Crystal  Symmetry  Case  Method  Remark  Result  experimental value
Ir₁₂YB₆  R3̄m  -  r2SCAN meta-GGA  -  cell volume per atom 12.9 A^3/atom  -
Ca2NiNbO6  P21/m  -  r²SCAN+U  -  ΔE_f -2.71 eV/atom  -
Nb14WMo  Cmmm  -  r2SCAN meta-GGA  -  tungsten electric field gradient (V_zz) 2.41 ×10²¹ V/m²; η of the EFG at W 0.02; molybdenum electric field gradient (V_zz) 1.62 ×10²¹ V/m²; η of the EFG at Mo 0.07; abs(C_Q) for Mo 0.864 MHz; highest ν_NQR(Mo) 0.259 MHz  -
In₃PdMg₄  P4/mmm  -  r2SCAN meta-GGA  -  average Mg Bader charge 1.49 e; average Pd Bader charge -2.04 e; average In Bader charge -1.31 e  -
CdClI  P2₁/m  under uniaxial strain of +1.2% in the [001] direction  HSE06+D3  -  cell volume per atom 32.7 A^3/atom  -
InBaGe  Pnma  -  DFT (PBEsol)  -  ΔE_f -0.54 eV/atom  -
Np₂PaS₆  Immm  -  r2SCAN meta-GGA  -  magnetization M 0.78 μB per atom  -
SnWSeS₃  -  2D slab, keeping the WReSeS₃ lattice  HSE06 hybrid DFT  -  density of states within about 0.2 eV of the Fermi energy 0.288 states/eV per atom  -
Ga₂SrAs₂  R3̄m  -  r²SCAN+rVV10  -  cell volume per atom 24.1 A^3/atom  -
Zr₃Y₄O₁₂  P1̄  Y vacancy, lattice site 2i, frac. coords [0.3, 0.13, 0.61]  r²SCAN with HSE06 band edges  further charges may be stable  number of unpaired electrons (q = +3) 0.00; number of unpaired electrons (q = +2) 1; number of unpaired electrons (q = +1) 0.00; number of unpaired electrons (q = 0) 1; number of unpaired electrons (q = -2) 1; number of unpaired electrons (q = -3) 0.00  -
C20H32CoN6O12  P-1  -  r²SCAN+rVV10 shifted to the HSE06 gap  -  lowest photon energy with direct absorption coefficient α_dir ≥ 1 μm⁻¹ 2.84 eV; calculated blueshift of the absorption onset from the bandgap 0.13 eV; lowest photon energy with direct absorption coefficient α_dir ≥ 10 μm⁻¹ 2.87 eV; direct-transition absorption coefficient α(589 nm) 0.00 per μm; photovoltaic efficiency limit of a 0.5 μm film from direct optical transitions 5.4 %  -
Bi₃Sr₄Ba₂O₂  I4/mmm  -  r²SCAN+rVV10  -  barium electric field gradient (V_zz) -9.77 ×10²¹ V/m²; η of the EFG at Ba 0.00; abs(C_Q) for Ba 55.8 MHz; highest ν_NQR(Ba) 27.9 MHz; strontium electric field gradient (V_zz) -8.08 ×10²¹ V/m²; η of the EFG at Sr 0.33  -
TaV5C3  C2/m  (010) surface  r2SCAN meta-GGA  -  surface energy γ 2.83 J/m2  -
C₁₀H₁₄N₈NiO₂  C2/m  -  r²SCAN+rVV10  -  average QTAIM atomic volume of Ni 8.6 Å^3; average QTAIM atomic volume of C 8.1 Å^3; average QTAIM atomic volume of O 15.8 Å^3; average QTAIM atomic volume of N 16.1 Å^3; average QTAIM atomic volume of H 6.3 Å^3  -
CaPo  Fm3̄m  -  HSE06 hybrid DFT  -  shear modulus (VRH average) 22.24 GPa; Young's modulus E in the Hill approximation 54.56 GPa; elastic constant C44 17.08 GPa; Poisson's ratio (Voigt–Reuss–Hill average) 0.227; polycrystalline P-wave velocity 3.261 km s⁻¹; polycrystalline transverse sound velocity 1.939 km s⁻¹  -
Mn₃CeRa₄O₁₂  R3̄m  -  r²SCAN+U shifted to the HSE06 gap  -  lowest photon energy with direct absorption coefficient α_dir ≥ 1 μm⁻¹ 3.84 eV; calculated blueshift of the absorption onset from the bandgap 0.14 eV; lowest photon energy with direct absorption coefficient α_dir ≥ 10 μm⁻¹ 3.99 eV; direct-transition absorption coefficient α(589 nm) 0.00 per μm; photovoltaic efficiency limit of a 0.5 μm film from direct optical transitions 0.2 %  -
NpCaCl₆  C2/m  -  r²SCAN+rVV10  -  cell volume per atom 29.0 A^3/atom  -
Ba7Fe(BO3)6  P-1  (001) surface, ending in Ba over 3 O, from the bulk band edges  r2SCAN meta-GGA  -  VBM depth below vacuum 3.86 eV  -
ScGeTe₃  P2₁/m  -  r²SCAN+rVV10  -  average interband ε₂ between 800 and 2500 nm 13  -
TiTe₂  R3̄m  -  r²SCAN+rVV10  elastically unstable  elastic modulus c11 71.0 GPa; elastic modulus c12 17.7 GPa; elastic modulus c13 8.0 GPa; elastic modulus c33 27.9 GPa; elastic modulus c44 -6.2 GPa; elastic modulus c14 1.1 GPa  -
Zn₂Pd₅La₅  C2/m  -  r2SCAN meta-GGA  -  5d-projected electron count per La site in the occupied bands 2.2; La 5d-band center vs. E_F (occupied states) -2.12 eV; 4f-projected electron count per La site in the occupied bands 0.2; La 4f-band center vs. E_F (occupied states) -2.09 eV; 4d-projected electron count per Pd site in the occupied bands 9.3; Pd 4d-band center vs. E_F (occupied states) -3.31 eV  -
FeK₂F₅  C2/m  -  r²SCAN+U  -  Pugh's ductility index (B/G) 1.77; longitudinal sound velocity 4.69 km s⁻¹; transverse sound velocity 2.66 km s⁻¹; average sound speed v_avg 2.96 km s⁻¹; Debye temperature θ_D 358 K; minimum lattice thermal conductivity 0.92 W m⁻¹ K⁻¹  -
GaPt₂Mg₄Si  P6̄m2  -  r2SCAN meta-GGA  -  plasma energy ħω_p 4.93 eV; r.m.s. Fermi speed 10.2 ×10⁵ m/s; ρλ 21.4 ×10⁻¹⁶ Ω m²; minimum plasma frequency 1.13 eV; largest principal value of ω_p 5.98 eV; ρλ product along the best axis 14.6 ×10⁻¹⁶ Ω m²  -
Au₃LaF₁₂  R3̄c  -  r2SCAN meta-GGA  -  E_hull 0.0 meV atom⁻¹; cohesive energy (E_coh) 3.57 eV/atom; crystallographic density D_x 5.98 g/cm3; formation energy with SOC -2.043 eV/atom  -
RhIrZnSi  F-43m  -  r2SCAN meta-GGA  -  distance between the nearest iridium and zinc atoms 2.56 Å; distance between the nearest rhodium and silicon atoms 2.56 Å; distance between the nearest rhodium and zinc atoms 2.56 Å  -
HfTi4Sn  P6/mmm  -  r2SCAN meta-GGA  -  cell volume per atom 18.6 A^3/atom  -
PuTl₅Se₄  C2/m  -  r²SCAN+rVV10  -  cell volume per atom 30.8 A^3/atom  -
BiSeBr  P6₃mc  +1.5% biaxial strain parallel to (0001)  r²SCAN+D3(BJ)  -  lowest zone-center optical phonon frequency (negative if imaginary) 18.43 cm⁻¹  -
La8Ir5Pt  I-4  -  r2SCAN meta-GGA  -  shear modulus G 19.0 GPa; Young modulus 52.3 GPa; Poisson coefficient 0.38; crystallographic density D_x 10.3 g/cm3; hydrostatic bulk modulus 70.4 GPa; universal anisotropy factor A_U 0.93  -
AlAgO₂  Pna2₁  (100) slab, t_film = 10.7 Å  HISS+SOC  -  calculated band gap 2.68 eV  bulk AlAgO2 (Pna21): band gap = 2.95 eV (powder)
CaMgTl2  Fm-3m  -  r2SCAN meta-GGA  -  CIELAB lightness L* 93; redness (a*) -6; CIELAB yellow-blue coordinate b* 29; chroma C* 30  -
Sc3ZrN4  Cmmm  -  r2SCAN meta-GGA  -  cell volume per atom 11.6 A^3/atom  -